Computed values

When Cs2NbI2Cl4 (I4/mmm) is calculated with r2SCAN+rVV10, the electron DOS effective mass is 1.4 m0, the effective density of states in the conduction band at room temperature is 4.3e+19 cm⁻³, the gap to the next-higher conduction band in the same spin channel is 0.14 eV, the energy separation to the opposite-spin conduction band minimum is 0.46 eV, the effective mass of holes is 1.6 m0 and the m*_DOS,h is 0.95 m0. When intermetallic Zr2VZn (P4/mmm) is calculated with rSCAN, the density of electronic states g(E) within roughly 0.2 eV on either side of the Fermi level is 1.346 states/eV per atom and the Fermi-surface average of v_F is 2.774 10⁵ m/s. When unstrained V2O5 (Pmmn) is measured, the smallest direct gap is 2.3 eV (powder, diffuse reflectance). We ran GW (G₀W₀@r2SCAN) on α-V2O5 (Pmmn) (ε_[010] = +3%, uniaxial) and found that its calculated direct gap E_g,dir is 3.866 eV. When intermetallic TaNb2In (P4/mmm) is calculated with DFT (r2SCAN), the mean Bader basin volume V_Bader of Ta is 19.1 Å³, the mean Bader basin volume V_Bader of Nb is 17.5 Å³ and the mean Bader basin volume V_Bader of In is 20.4 Å³. We ran hybrid DFT (HSE06) on calcium lanthanum tin carbide (CaLa2SnC) (P4/mmm) and found that its calculated energy band gap is 0.0 eV. We ran PET-OMat-S (machine-learned potential) on Al2PtPd (P4/mmm) and found that its lowest zone-center optical phonon frequency (negative if imaginary) is 69.38 cm^-1. When SnO2Se2Cl8 (C2/c) is calculated with r2SCAN+rVV10, the energy offset between the first and second valence bands is 0.00 eV. We ran DFT (r2SCAN) on calcium silver gold oxide (Ca2AgAuO4) (C2/m) and found that its lowest zone-center optical phonon frequency (negative if imaginary) is 77.59 cm^-1, its one-third of the trace of the high-frequency dielectric tensor is 7.107 and its n_∞ (orientational average) is 2.666. We ran r2SCAN+rVV10 with HSE06 band edges on RbSmSe2(10-14) with a Ba2NF(10-14) overlayer (remark: 4f levels left out) and found that its valence-band offset (Ba2NF minus RbSmSe2) is 0.512 eV and its conduction-band offset (Ba2NF minus RbSmSe2) is -0.161 eV. We ran DFT (r2SCAN) on Ca2FeAlAsO3 (P4/nmm) and found that its Ca 3d partial density of states at the Fermi level per eV per Ca atom is 0.027, its Fe 3d partial density of states at the Fermi level per eV per Fe atom is 0.44, its Al 3p partial density of states at the Fermi level per eV per Al atom is 0.005, its As 4s partial density of states at the Fermi level per eV per As atom is 0.004, its As 4p partial density of states at the Fermi level per eV per As atom is 0.15 and its O 2p partial density of states at the Fermi level per eV per O atom is 0.005. When a (110)-oriented surface of intermetallic Rh3Co7 (Amm2) (t_film = 7.8 Å) is calculated with GAM, the work function is 4.3 eV. When aluminum chromium oxide (Al4Cr2O9) (P-3c1) is calculated with r2SCAN+U, the shortest Al–O distance is 1.86 angstrom and the shortest Cr–O distance is 1.96 angstrom. We ran DFT (r2SCAN) on strontium silver germanide (Sr4Ag3Ge) (Pmm2) and found that its bulk modulus (K) is 31.8 GPa. When FePa2GeO8 (Cmmm) is calculated with hybrid DFT (HSE06), the highest Fe on-site moment magnitude within atom-centered spheres is 3.37 μB. When actinium chromium plutonium oxide (AcCrPuO6) (P-31c) is calculated with hybrid DFT (HSE06), the calculated energy band gap is 1.9 eV. We ran a learned potential, Reuss's bound at 300 K, on a structure that the potential relaxed and DFT didn't on ZnAlSbTe (R3m) and found that its Reuss bulk modulus at room temperature from a machine-learning interatomic potential is 54.2 GPa. We ran r2SCAN+U shifted to the HSE06 gap on tantalum vanadium fluoride (TaVF6) (R-3m) and found that its calculated energy difference ΔE (absorption onset minus band gap) is 0.21 eV, its threshold energy for direct absorption of 10 per micrometer is 2.31 eV, its 589 nm absorption coefficient due to k-conserving transitions is 0.00 per μm and its ideal solar cell efficiency for a 0.5 μm thick absorber with direct absorption only is 4.6 %. We ran r2SCAN+rVV10 on cesium lithium uranium sulfide (Cs2Li2US4) (C2/m) and found that its distance to the convex hull is 0.0 meV/atom, its atomization energy per atom is 4.26 eV atom⁻¹, its density ρ is 4.60 g/cm³ and its E_form (SOC) is -1.689 eV atom⁻¹. We ran DFT (r2SCAN) on Ba2Sn (Pnma) and found that its average Ba Bader charge is 1.11 e and its average Sn Bader charge is -2.23 e. We ran DFT (PBEsol) on the point defect Au_Ag in silver bismuth fluoride (AgBiF5) (C2/c) (1 out of 4) and found that its lattice parameter a is 9.255 angstrom, its lattice parameter b is 7.801 angstrom, its c lattice constant is 7.519 angstrom, its mean distance between the dopant and its 4 nearest neighbours is 1.957 angstrom and its lattice volume change on a per-atom basis is 2.623 %. We ran hybrid DFT (HSE06) on O vacancy in TiSi2O6 (C2/c) (site 8f at 0.14 0.49 0.96) and found that its trap level E_t − E_v (2+/1+) is 3.46 eV, its trap depth E_c − E_t (2+/1+) is 1.75 eV, its trap level E_t − E_v (1+/0) is 4.24 eV and its trap depth E_c − E_t (1+/0) is 0.97 eV. When intermetallic HfZr3Ni2 (P4mm) is calculated with DFT (r2SCAN), the lowest zone-center optical phonon frequency (negative if imaginary) is 55.16 cm^-1. We ran GFN1-xTB (tight binding) on SnGeSi6 (Pmm2) and found that its lowest zone-center optical phonon frequency (negative if imaginary) is 48.84 cm^-1. We ran DFT (r2SCAN) on dilute-limit Sb incorporation in intermetallic CaLa2Mg3 (P4/mmm) (remark: it replaces Mg; with a chemical potential of -0.23 eV for the replaced atom) and found that its enthalpy of solution from the pure element is -2.46 eV. We ran DFT (r2SCAN) on Sc6Mg2CS (Fm-3m) and found that its local magnetic moment on Sc is 0.04 μB and its local magnetic moment on Mg is 0.03 μB. When intermetallic Ni3CuIn2 (P3m1) is calculated with DFT (PBEsol), the density ρ is 9.063 g/cm³, the avg. NN distance r_NN is 2.500 angstrom, the lattice parameter a is 2.909 angstrom, the c lattice constant is 11.73 angstrom and the average of the 12 shortest interatomic distances from the Ni site is 2.719 angstrom. When La2Pt8Ge (Amm2) is calculated with DFT (r2SCAN), the V_zz(La) is 5.48 ×10²¹ V/m², the quadrupole asymmetry parameter for lanthanum is 0.57, the magnitude of the La quadrupole coupling constant is 27.3 MHz, the maximum lanthanum nuclear quadrupole resonance (NQR) frequency is 5.65 MHz, the V_zz(Ge) is 6.65 ×10²¹ V/m² and the quadrupole asymmetry parameter for germanium is 0.95. When AgSb3Se5 (Pnma) is calculated with a learned potential, harmonic, on a structure that the potential relaxed and DFT didn't, the lowest zone-center optical phonon frequency (MLIP, imaginary shown as negative) is -28 cm^-1, the highest zone-centre mode wavenumber from an ML force field neglecting LO/TO splitting is 231 cm^-1, the phonon ω_min over cell-doubling q (ML potential, < 0 if imaginary) is -24 cm^-1, the largest imaginary phonon frequency from a machine-learning potential (given as negative, 0 if none) is -28 cm^-1 and the maximum phonon frequency (machine-learning potential) is 234 cm^-1. When the ZrO2(100) (polar orthorhombic hafnia structure)/TiAl(101) interface is calculated with r2SCAN+rVV10 (remark: this method failed a lab check: a work of adhesion's change between two substrates), the work of separation is 2.15 J/m², the effective work of adhesion min(W_sep, 2γ_metal) is 2.15 J/m² and the equilibrium wetting angle θ_eq is 87 deg. We ran DFT (r2SCAN) on intermetallic Ni5Cu2Be5Zn2 (P4/mmm) and found that its ρ(300 K) is 6 micro-ohm cm. We ran r2SCAN+U+rVV10 on Rb3NaMnCl6 (R-3m) and found that its spacing between the uppermost valence band and the next one of like spin is 0.04 eV. When Ca3GeTe4 (Pmn21) is calculated with r2SCAN+rVV10, the E_f is -1.4 eV atom⁻¹.